Computed values

[MACE-MPA-0 (machine-learned potential)] Al6Sr4O12Te sodalite: heat of formation = -3.11 eV per atom
[r²SCAN+rVV10] ZrS3 (space group Cmcm, #63): heat of formation = -1.43 eV per atom; vs experiment: ZrS3 (P21/m): formation enthalpy = -619.8 kJ/mol (powder, assessed value from Chemical Thermodynamics of Zirconium)
[r2SCAN] SrGa2Te4 (space group Cccm): heat of formation = -0.89 eV per atom
[r2SCAN] Fe12Ce2P7 (space group P-6, #174): heat of formation = -0.54 eV per atom
[r²SCAN+rVV10] PrKS2 (space group R-3m, #166): heat of formation = -2.13 eV per atom
[HSE06] AuLaOSe (space group P4/nmm, #129) (remark: doubtful: it includes the strain energy of another functional's geometry): heat of formation = -1.99 eV per atom
[mBEEF] W3VZr2 (space group P4/mmm, #123) (remark: doubtful: it includes the strain energy of another functional's geometry): heat of formation = 0.20 eV per atom
[r²SCAN-L] GaMnPd2 (space group Fm-3m, #225): heat of formation = -0.48 eV per atom; vs experiment: formation enthalpy = -218 kJ/mol (L21)
[HSE06] Co2FeMnSi2 (space group P2_1/c, #14), 2 + 2 superlattice (remark: doubtful: the cell isn't fully relaxed): heat of formation = -0.29 eV per atom
[r²SCAN+rVV10] K4CsCl5 (space group Immm, #71): heat of formation = -2.27 eV per atom
[LDA] K2NiF4-type ZnRb2F4 (space group I4/mmm, #139): heat of formation = -2.81 eV per atom
[r²SCAN+U] TiCr2O5 (space group Cmcm, #63): heat of formation = -2.68 eV per atom